Calculated properties

crystal & space group & case & method & result & experimental value \\
\hline
NiO(100)/ZnGa$_2$O$_4$(100) stack & - & - & r2SCAN+rVV10 & work of separation W$_{sep}$ 1.36 J/m2; minimum atom–atom distance between film and substrate 1.92 Å; interface dipole Δ -0.83 eV & - \\
Cs$_2$PoBr$_6$ & Fm$\bar{3}$m, no. 225 & n-type carriers & HSE06 + spin-orbit coupling & Seebeck coefficient (1e+18 cm⁻³ doping, 300 K) -555 μV K⁻¹; Seebeck coefficient (1e+19 cm⁻³ doping, 300 K) -362 μV K⁻¹; Seebeck coefficient (1e+20 cm⁻³ doping, 300 K) -202 μV K⁻¹; Seebeck coefficient (1e+21 cm⁻³ doping, 300 K) -71 μV K⁻¹ & - \\
Yb$_3$B$_5$O$_{12}$ & Pmna, no. 53 & - & r2SCAN & mean Bader basin volume V$_{Bader}$ of Yb 11.7 Å³; mean Bader basin volume V$_{Bader}$ of B 1.2 Å³; mean Bader basin volume V$_{Bader}$ of O 11.8 Å³ & - \\
CuNiFe$_4$O$_8$ & C2/m, no. 12 & - & HSE06 & theoretical band gap 2.48 eV & - \\
CoRu$_5$Al$_6$ & Immm, no. 71 & - & r2SCAN & stiffness matrix element C$_{11}$ 367 GPa; stiffness matrix element C$_{12}$ 145 GPa; stiffness matrix element C$_{13}$ 97.7 GPa; stiffness matrix element C$_{22}$ 308 GPa; stiffness matrix element C$_{23}$ 149 GPa; stiffness matrix element C$_{33}$ 370 GPa & - \\
C$_{18}$H$_{14}$N$_2$O$_2$S$_2$ & P2$_1$/c, no. 14 & - & rVV10 & average volume per atom 9.8 Å³/atom & volume = 10.31 Å³/atom (296 K, diffraction) \\
C$_6$H$_{10}$Cl$_2$N$_4$ & P2$_1$/c, no. 14 & - & r2SCAN+rVV10 & minimum H–N interatomic distance 1.02 Å; minimum C–H interatomic distance 1.08 Å; minimum C–N interatomic distance 1.32 Å; minimum H–Cl interatomic distance 2.14 Å & - \\
Ni$_2$SbAs$_3$ & Pm, no. 6 & - & r2SCAN & Ni 3d contribution to N(E$_F$) in states per eV per Ni atom 0.43; Sb 5s contribution to N(E$_F$) in states per eV per Sb atom 0.061; Sb 5p contribution to N(E$_F$) in states per eV per Sb atom 0.27; As 4s contribution to N(E$_F$) in states per eV per As atom 0.056; As 4p contribution to N(E$_F$) in states per eV per As atom 0.29 & - \\
Hf$_6$PdSe$_2$ & P$\bar{6}$2m, no. 189 & - & r2SCAN & mean Bader basin volume V$_{Bader}$ of Hf 17.5 Å³; mean Bader basin volume V$_{Bader}$ of Pd 22.5 Å³; mean Bader basin volume V$_{Bader}$ of Se 23.5 Å³ & - \\
Fe2Ni8In & C2/m & - & r2SCAN & resistivity–mean free path product along the worst axis 12.6 ×10⁻¹⁶ Ω m²; transport spin polarisation 82 % & - \\
YCuOS & P4/nmm, no. 129 & - & r2SCAN & wavenumber ν̃ of the most intense IR line 388 cm⁻¹; intensity of the strongest IR band 1267 km/mol; combined IR intensity of all vibrational modes 2656 km/mol; ω$_{LO}$,max 601 cm⁻¹ & - \\
K$_2$Sc$_2$As$_2$O & I4/mmm, no. 139 & - & r2SCAN+rVV10 & unit-cell parameter a 4.358 Å; c-axis lattice parameter 16.75 Å; crystal density 3.487 g/cm^3; average nearest-neighbor distance 2.607 Å & - \\
Ba$_5$Au$_2$Ga & I4/mcm, no. 140 & - & r2SCAN & number of electrons in occupied 4p states per Ga atom 3.3; centre of gravity of the occupied Ga 4p states with respect to the Fermi energy -0.78 eV & - \\
HfTi$_3$O$_8$ & P$\bar{1}$, no. 2 & Sm-on-Hf substitution (SmHf) & r2SCAN with HSE06 band edges & emission FWHM at 300 K for electron capture in charge state 0 0.64 eV & - \\
Zn3MnS4 & P-43m & - & r2SCAN + spin-orbit coupling & magnetocrystalline anisotropy coefficient 0.032 MJ/m³; anisotropy energy E$_{ani}$ 0.032 meV per magnetic atom & - \\
LiBaBi & P6$_3$/mmc, no. 194 & at 600 K & r2SCAN+rVV10 & median phonon MFP for thermal transport 14 nm; median v$_g$ of heat-carrying phonons 1.5 km/s; median τ of heat-carrying phonons 8.2 ps & - \\
CaMg$_2$Ti$_2$O$_7$ & Imm2, no. 44 & - & r2SCAN & EFG tensor eigenvalue V$_{zz}$ for Ca 1.56 ×10²¹ V/m²; Ca quadrupolar asymmetry parameter η$_Q$ 0.01; abs(C$_Q$) for Ca 1.54 MHz; highest pure quadrupole resonance frequency of calcium 0.330 MHz; EFG tensor eigenvalue V$_{zz}$ for Mg -1.82 ×10²¹ V/m²; Mg quadrupolar asymmetry parameter η$_Q$ 0.85 & - \\
lithium metaborate & P2$_1$/c, no. 14 & - & r2SCAN + spin-orbit coupling & band gap E$_g$ including spin-orbit coupling (r2SCAN) 6.26 eV & optical gap = 7.56 eV (vacuum-UV transmission cutoff) \\
sulvanite Cu$_3$VS$_4$ & P$\bar{4}$3m, no. 215 & H interstitial defect ($\mathrm{H_{i}}$) & DD-RSH-CAM & (+/0) defect level below the bottom of the conduction band 2.52 eV & - \\
9R copper & - & - & PET-OMAD-S (machine-learned potential) & incompressibility 152 GPa & Cu (Fm-3m): bulk modulus = 138 GPa (293 K) \\
RuNiSi & P4/nmm, no. 129 & on the lattice of PtNiSi & optB88-vdW & DOS within ~0.2 eV of E$_F$ 1.134 states/eV per atom; spin polarization P close to the Fermi level -22.21 %; maximum local spin moment 0.621 μB & - \\
RbGdW$_2$O$_8$ & C2/c, no. 15 & - & r2SCAN and HSE06 & ω$_{LO}$,max 943 cm⁻¹ & - \\
SrIr2In2 & I4/mmm & - & r2SCAN & plasma frequency 4.4 eV; root mean square electron velocity on the Fermi surface 0.66 ×10⁶ m/s; ω$_{log}$ 9.4 meV; root-mean-square phonon energy ħω_2 weighted by electron–phonon coupling 12 meV; Eliashberg function moment 2∫ω α²F(ω) dω 42 meV²; median phonon energy weighted by α²F(ω)/ω 8.7 meV & - \\
BiSnSbO$_6$ & P$\bar{3}$1c, no. 163 & - & r2SCAN & conduction-band Fröhlich electron–phonon coupling constant 1.97; polaronic binding energy of a conduction electron 109 meV; m*$_{pol}$ (electron) 0.67 mₑ; hole Fröhlich coupling constant 2.34; polaron binding energy for holes 130 meV; hole polaron effective mass 1.1 mₑ & - \\